Simulation summary

orthorhombic ZrPd (Cmcm) | revTPSS | atomic volume 18.6 Å3/atom
monoclinic SnWO4 (P2_1/c) | r2SCAN meta-GGA | atomic volume 14.6 Å3/atom; vs experiment: SnWO4 (Pnna): volume 13.65 Å³/atom (diffraction)
tetragonal CaAu2S2 (I4_1/amd) | r2SCAN+rVV10 | atomic volume 21.7 Å3/atom
tetragonal La4Bi2O (I4mm) | r2SCAN+rVV10 | atomic volume 29.7 Å3/atom
cubic Zr12Co6In (Im-3) | r2SCAN meta-GGA | atomic volume 19.2 Å3/atom
monoclinic C16H19OP (Pc) | r2SCAN+rVV10 | atomic volume 9.1 Å3/atom
Mg6PtAg2 (P-3m1) | r2SCAN meta-GGA | atomic volume 18.6 Å3/atom
tetragonal CuTlTe2 (P-4m2) | rSCAN | atomic volume 31.4 Å3/atom
orthorhombic BaSrBeAs2 (Cmc2_1) | DFT (PBEsol) | atomic volume 27.8 Å3/atom
tetragonal FeCo | mBEEF | atomic volume 11.4 Å3/atom; vs experiment: FeCo (Pm-3m): volume 11.66 Å³/atom (diffraction)
monoclinic TaWMo3 (Cm), biaxially strained by -3.6% in the (001) plane | DFT (PBEsol) | atomic volume 15.3 Å3/atom
orthorhombic Ca3RhZn (Pmmn) | r2SCAN meta-GGA | atomic volume 26.5 Å3/atom
orthorhombic Pr2WN4 (Fddd) | r2SCAN meta-GGA | atomic volume 16.7 Å3/atom
triclinic C16H8F6O6S2 (P-1) | r2SCAN+rVV10 | atomic volume 10.9 Å3/atom; vs experiment: volume 11.34 Å³/atom (100 K, diffraction)
MgZrTeO6 (P312) | DFT (PBEsol) | atomic volume 12.1 Å3/atom
Rb4AuI2Br (P2/m) | r2SCAN+rVV10 | atomic volume 44.3 Å3/atom
Ca3MgSn (Cmcm) | r2SCAN meta-GGA | atomic volume 30.5 Å3/atom
rhombohedral SnGe3Si6 (R3m), biaxially strained by +2.4% in the (0001) plane | DFT (PBEsol) | atomic volume 22.9 Å3/atom
Rb2Pu(BO3)2 (R-3m) | r2SCAN+U | atomic volume 15.0 Å3/atom
tetragonal Mg2NbPd3 (P4/mmm) | N12 | atomic volume 15.6 Å3/atom
monoclinic CaMgV2O7 (C2) | r2SCANh | atomic volume 13.1 Å3/atom; vs experiment: CaMgV2O7 (P21/c): volume 12.36 Å³/atom (diffraction)
rhombohedral MgAlSb (R-3m) | r2SCAN+rVV10 | atomic volume 24.6 Å3/atom
monoclinic Rb3YNp2S6 (C2/m) | r2SCAN+rVV10 | atomic volume 28.1 Å3/atom
monoclinic C10H18N2O5 (P2_1) | r2SCAN+rVV10 | atomic volume 8.0 Å3/atom